Q: What does r2SCAN+rVV10 give for CeCd3As3 in Cmcm?
A: The cell volume per atom is 25.6 Å³/atom.

Task: estimate the r2SCAN meta-GGA result for Nb4CS5 in C2/m.
Answer: mean imaginary dielectric constant ε₂ due to interband transitions at wavelengths of 800 to 2500 nm 10

Q: What does AFQMC on cohesion (with the RPA's size correction) give for LiAlO2 in P41212?
A: The AFQMC cohesive energy is 5.69 eV atom⁻¹ and the correlation fraction of the cohesive energy (E_coh^corr/E_coh) is 28 %.

Task: estimate the r2SCAN meta-GGA result for Zr2Fe2RhIrAl2 in P-4m2.
Answer: calculated spin-orbit-corrected direct band-gap energy 0.26 eV

Task: estimate the PET-OMAD-S (machine-learned potential) result for La3TlC in Pm-3m.
Answer: cell volume per atom 28.0 Å³/atom

Task: estimate the HSE06+D3(BJ) result for neutral V_Zr in ZrSHCl in R3m (supercell size: 28 atoms, reference: pure elements) (remark: doubtful: it includes the strain energy of another functional's geometry).
Answer: defect formation energy 6.81 eV

Q: What does r2SCAN meta-GGA give for barium molybdate in I41/amd?
A: The F_vib(50 K) is 62 meV/atom, the F_vib(100 K) is 59 meV/atom, the F_vib(200 K) is 44 meV/atom, the F_vib(298 K) is 20 meV/atom, the F_vib(600 K) is -88 meV/atom and the F_vib(1000 K) is -286 meV/atom.

Q: What does r2SCAN meta-GGA give for TiTaMo in C2/m?
A: The wavelength of the dip in reflectivity is 480 nm and the reflectance at the local minimum of the reflection spectrum is 51 %.

Q: What does HSE06 hybrid DFT give for Cs2Mn(CO3)2 in R-3m?
A: The magnitude of the largest Mn magnetic moment within atomic spheres is 4.35 μ_B.

Task: estimate the r2SCAN+rVV10 result for neutral V_As in BaAl2As2 in P21/c (Wyckoff 4e, x = 0.29, y = 0.12, z = 0.96, arsenic-rich growth conditions).
Answer: formation energy of the unrelaxed defect 3.51 eV and variation of the total magnetic moment 1 μ_B

Q: What does r2SCAN+rVV10 give for silver gallium selenide in P-4m2 (remark: without LO-TO splitting)?
A: The ω_max(Γ) is 271 1/cm.
In the lab, AgGaSe2 (I-42d) shows a highest zone-centre phonon of 254.8 cm⁻¹ (Raman scattering).

Q: What does PET-OMat-S (machine-learned potential) give for Ba3Sr3Ir3AlGa2 in Cm?
A: The K_0 is 17 GPa.

Task: estimate the r2SCAN+rVV10 result for C38H16Cl8O4S4 in P-1.
Answer: convex hull distance ΔE_hull 298 meV/atom, E_coh 5.26 eV atom⁻¹ and density 1.80 g/cm3

Q: What does r2SCAN+rVV10 give for TaNi2Se2S in P21/m?
A: The Drude plasma frequency is 1.70 eV, the rms band velocity at the Fermi level is 1.81 ×10⁵ m/s, the ρλ is 34.4 ×10⁻¹⁶ Ω m², the minimum plasma energy ħω_p is 0.96 eV, the ω_p,max is 2.43 eV and the resistivity–mean free path product along the best axis is 18.2 ×10⁻¹⁶ Ω m².

Q: What does DFT-LDA give for spinel cadmium chromium selenide in Fd-3m?
A: The Cr spin moment is 2.73 μ_B.

Q: What does r2SCAN meta-GGA give for ZrTiSnC in P63mc?
A: The ε_2^inter(0.5 eV) is 27, the ε_2^inter(0.75 eV) is 38, the ε_2^inter(1 eV) is 23, the ε_2^inter(1.25 eV) is 17, the ε_2^inter(1.5 eV) is 17 and the ε_2^inter(2 eV) is 18.

Q: What does SCAN give for dimanganese boride in Fddd ([001], [100] shear strain component = +3.6%)?
A: The density of electronic states g(E) within roughly 0.4 eV on either side of the Fermi level is 0.911 states/eV per atom.

Task: estimate the r2SCAN+rVV10 and r2SCAN result for Ag3TaSe3S in R3m (remark: signs depend on the cell's orientation).
Answer: piezoelectric coefficient e15 0.03 C m⁻², piezoelectric coefficient e22 0.04 C m⁻², piezoelectric coefficient e31 0.03 C m⁻² and piezoelectric coefficient e33 -0.07 C m⁻²

Task: estimate the r2SCAN+rVV10 result for a rhombohedral GaF3(01-12)/rhombohedral RhF3(01-12) stack.
Answer: work per unit area to separate the interface into two free surfaces 2.15 J/m2, shortest film–substrate distance 1.89 Å and interfacial dipole energy 0.653 eV

Task: estimate the r2SCAN meta-GGA result for Mn2Al3 in P-1.
Answer: Mn 3d PDOS at E_F (states/eV/Mn atom) 0.66 and Al 3p PDOS at E_F (states/eV/Al atom) 0.17

Task: estimate the r2SCAN meta-GGA result for KC2O2N5 in P-1.
Answer: single-crystal elastic constant C11 24.2 GPa, single-crystal elastic constant C12 14.1 GPa, single-crystal elastic constant C13 11.2 GPa, single-crystal elastic constant C22 37.6 GPa, single-crystal elastic constant C23 11.1 GPa and single-crystal elastic constant C33 38.0 GPa

Task: estimate the r2SCAN meta-GGA result for ScAgSe2 in P3m1.
Answer: lowest q = 0 optical phonon frequency ν_opt (minus sign if imaginary) 48.37 1/cm

Task: estimate the r2SCAN meta-GGA result for Ca2Ti6O11N2 in Cm.
Answer: calculated E_g 2.07 eV

Q: What does r2SCAN meta-GGA give for La2Ga4Al3 in Cmce?
A: The colour parameter L* is 85, the a* is -1, the CIE b* is 1 and the chroma in the CIE L*a*b* colour space is 2.

Q: What does r2SCAN + SOC give for electrons in the conduction band of ferruccite (sodium tetrafluoroborate)?
A: The Seebeck coefficient α for a doping density of 1e+18/cm³ at 600 K is -524 μV K⁻¹, the Seebeck coefficient α for a doping density of 1e+19/cm³ at 600 K is -327 μV K⁻¹ and the Seebeck coefficient α for a doping density of 1e+20/cm³ at 600 K is -146 μV K⁻¹.

Q: What does r2SCAN meta-GGA give for CuAl in Pnma?
A: The Eliashberg coupling constant λ is 0.27, the Σλ_ν/λ for the three lowest phonon branches (ν = 1–3) is 35 %, the superconducting transition temperature is 0.00 K, the anisotropic T_c is 0.00 K, the renormalized Sommerfeld coefficient γ_0(1 + λ_ep) is 1.2 mJ/(K² mol of formula units) and the total DOS at the Fermi level (both spins) is 0.21 per eV per atom.

Q: What does r2SCAN meta-GGA give for B_Al-Be_Al in aluminum nitride?
A: The complex binding energy (energy released on pairing) for B_Al^{0} + Be_Al^{0} ⇌ (B_Al-Be_Al)^{0} is 0.46 eV and the complex binding energy (energy released on pairing) for B_Al^{0} + Be_Al^{-1} ⇌ (B_Al-Be_Al)^{-1} is 0.00 eV.

Task: estimate the HSE06 hybrid DFT result for Ca2AlTiSi2O9F in P1.
Answer: calculated smallest direct gap 5.28 eV and calculated SOC-corrected band gap 5.24 eV

Q: What does r2SCAN meta-GGA give for La2MgAu4Zn3 in P-4m2?
A: The shear modulus G is 16.2 GPa, the E is 45.8 GPa, the Poisson ratio (ν) is 0.41, the density is 10.1 g/cm3, the K is 84.4 GPa and the A_U is 1.2.

Q: What does DFT (PBEsol) give for Mg4SnSe2Te3 in R3m?
A: The cell volume per atom is 24.6 Å³/atom.

Q: What does r2SCAN+rVV10 with HSE06 band edges give for F_Se in TlSbP2Se6 in P21 (2a site (0.09, 0.7, 0.23), most favorable growth conditions for the defect)?
A: The formation energy ΔE_f with the Fermi level at the center of the bandgap is 0.86 eV.

Q: What does r2SCAN meta-GGA give for Ca3MgNi14 in R3m?
A: The ρλ figure of merit along the worst transport axis is 22.6 ×10⁻¹⁶ Ω m² and the current spin polarization is 16 %.